Simulation summary

1. Tl3BS3 (space group P21/m), Tl vacancy, site 2e at 0.17 0.25 0.02, in the growth that favours it most: r²SCAN with HSE06 band edges (remark: further charges may be stable) formation energy with Fermi level at valence band top (charge 0) 0.88 eV, formation energy with Fermi level at valence band top (charge -1) 1.04 eV
2. triclinic VHf5Ba24O36 (space group P-1, #2): DFT (r2SCAN) density 6.68 g/cm³, energy above competing phases 62 meV/atom, cohesive energy 5.92 eV/atom
3. trigonal Sr3Ga3Ge2NbO14 (space group P321, #150), at a temperature of 300 K: DFT (r2SCAN) median free path (heat carriers) 12 nm, median speed (heat carriers) 2.6 km/s, median lifetime (heat carriers) 4.1 ps
4. Cs2Ga2As2O (space group C2/m): DFT-LDA lowest optical phonon at the zone centre (negative if imaginary) 55.71 cm⁻¹
5. lonsdaleite (carbon) (space group P6_3/mmc, #194): DFT (PBEsol) volume 5.6 Å³/atom [experimental value: volume = 5.56 Å³/atom (diffraction)]
6. monoclinic NiHgNa2F6 (space group P2_1/c, #14): r²SCAN+U electrons per atom (filled shells, Hg 5d) 9.9, band centre from the valence band top (filled shells, Hg 5d) -4.40 eV, electrons per atom (filled shells, Ni 3d) 8.1, band centre from the valence band top (filled shells, Ni 3d) -1.74 eV, electrons per atom (filled shells, F 2p) 5.7, band centre from the valence band top (filled shells, F 2p) -2.92 eV
7. orthorhombic GaPtY (space group Pnma, #62): DFT (r2SCAN) magnetic moment 0.00 μB/atom
8. hexagonal Sn3AgCe5(0001) surface (space group P6_3/mcm, #193), top layer a half-occupied layer of Ce2Ag, then Ce3Sn3: DFT (r2SCAN) work function 2.83 eV
9. monoclinic NpFr3F6 (space group C2/m, #12): r²SCAN+U energy above hull 11 meV/atom, density 6.35 g/cm³
10. orthorhombic MoYO3 (space group Pnma, #62): r²SCAN+U elastic constant (C44) 48.6 GPa, elastic constant (C55) 99.1 GPa, elastic constant (C66) 76.1 GPa
11. orthorhombic RhNiLa (space group Imma, #74): DFT (r2SCAN) unscreened plasma energy of free electrons 3.44 eV, least unscreened plasma energy over polarisations 3.05 eV, lowest plasmon 10.69 eV, plasmonic quality −ε1/ε2 at 633 nm 0.11, sunlight absorbed by an opaque piece 41 %, daylight through a 10 nm film 22 %
12. monoclinic hafnium disulfide (space group P2_1/m, #11): hybrid DFT (HSE06) electronic permittivity 8.00, refractive index 2.83, birefringence 0.239, reflectance below the gap 0.228, electronic polarisability 10.1 Å³ per formula unit [experimental value: HfS2 (P-3m1): electronic permittivity = 6.2 (in the basal plane, infrared reflectivity), refractive index = 2.49]